Computed values

When UPo₃ in No. 11 is calculated with r2SCAN+rVV10, the net moment is 0.0 μB/atom.
We ran r2SCAN+rVV10 on Tl₂CeTmSe₄ in No. 10 and found that its site moments without the 4f moments of Tm (Ce) is 1.01 μB.
We ran r2SCAN+rVV10 on NaAgPb₂Br₆ in No. 146 and found that its mean electron mass is 1.00 m_e.
We ran PET-OMat-S (machine-learned potential) on Sc₃Pt₂In in No. 123 and found that its volume is 20 Å³/atom.
When perovskite RbCuF₃ in No. 140 is calculated with r2SCAN meta-GGA, the nearest neighbours (Cu–F) is 1.88 Å and the nearest neighbours (Rb–F) is 2.91 Å.
When ZrTi₃Cu₂ in No. 99 is calculated with r2SCAN meta-GGA, the states at the Fermi level per eV per atom of its element (Zr 4d) is 0.40, the states at the Fermi level per eV per atom of its element (Ti 3d) is 0.49 and the states at the Fermi level per eV per atom of its element (Cu 3d) is 0.065.
When Ni₃Pt in No. 139 is calculated with r2SCAN meta-GGA, the colour CIELAB (L*) is 87, the colour CIELAB (a*) is 0.00, the colour CIELAB (b*) is -1 and the colour CIELAB (C*) is 1.
When Ba3MgPt2O9 in P63/mmc (at 300 K) is calculated with r2SCAN meta-GGA, the median free path (heat carriers) is 27 nm, the median speed (heat carriers) is 2.4 km/s and the median lifetime (heat carriers) is 11 ps.
We ran HSE06 hybrid DFT on the indium 3d5/2 core state in chalcopyrite InAlAs₂ in No. 122 and found that its binding energy from the valence band top is 441.12 eV.
When Ti₉GaAl₂ in No. 123 is calculated with r2SCAN meta-GGA, the electrons per atom (filled shells, Al 3p) is 2.6 and the band centre from the Fermi level (filled shells, Al 3p) is -2.51 eV.
We ran DFT (PBEsol) on Nb3Mo2Cu in Cmmm and found that its density of states within about 0.4 eV of the Fermi level is 0.782 states/eV per atom.
When conduction-band electrons in Ca₂HfTiO₆ in No. 14 is calculated with r2SCAN + spin-orbit coupling, the highest power factor over relaxation time (300 K) is 28 ×10¹⁰ W/(m K² s), the highest power factor over relaxation time (600 K) is 58 ×10¹⁰ W/(m K² s) and the highest power factor over relaxation time (900 K) is 74 ×10¹⁰ W/(m K² s).
We ran optPBE-vdW on Zr₃Te₂Se in No. 155 and found that its volume is 23 Å³/atom.
When Fe2AlGe in Fm-3m is calculated with r2SCAN + spin-orbit coupling, the orbital moments (spins along a, Fe) is 0.035 μB.
When TiMoFe in Imma is calculated with PBEsol+DMFT, the calculated band gap is 0.0 eV.
When AuZnAl in No. 216 is calculated with r2SCAN meta-GGA, the volume is 18 Å³/atom.
We ran r2SCAN meta-GGA on Zr6Ru5Al7 in P63/mcm and found that its field gradient Vzz (Zr) is 3.69 ×10²¹ V/m², its field gradient's asymmetry (Zr) is 0.47, its quadrupole coupling size (Zr) is 15.7 MHz and its highest NQR line (Zr) is 4.53 MHz.
We ran r2SCAN meta-GGA on Pt₂AuIn₂ in No. 127 and found that its states at the Fermi level is 0.33 per eV per atom.
In experiments on CdSe0.6Te0.4 (hexagonal, P63mc), the band gap is 1.55 eV (film, optical absorption). When Cd5Se3Te2 in Imm2 is calculated with DD-r2SCANH+SOC, the calculated smallest direct gap is 1.444 eV.
We ran r2SCAN+rVV10 on Ca₂Bi in No. 129 and found that its electrons per atom (filled shells, Bi 6s) is 1.8, its band centre from the Fermi level (filled shells, Bi 6s) is -11.20 eV, its electrons per atom (filled shells, Bi 6p) is 4.9 and its band centre from the Fermi level (filled shells, Bi 6p) is -2.70 eV.
We ran r2SCAN meta-GGA on FeGaV₃Se₈ in No. 160 and found that its bulk modulus is 58 GPa.
When KMnSe₂ in No. 2 is calculated with r2SCAN+rVV10, the energy above hull is 84 meV/atom, the cohesive energy is 3.45 eV/atom and the density is 3.66 g/cm³.
We ran r2SCAN meta-GGA on Hf₂NiN in No. 63 and found that its states at the Fermi level is 0.44 per eV per atom.
We ran r2SCAN meta-GGA on LaY₂Ni₄Ga₂ in No. 12 and found that its nearest neighbours (Ni–Ga) is 2.43 Å, its nearest neighbours (La–Ni) is 2.77 Å and its nearest neighbours (Y–Ni) is 2.81 Å.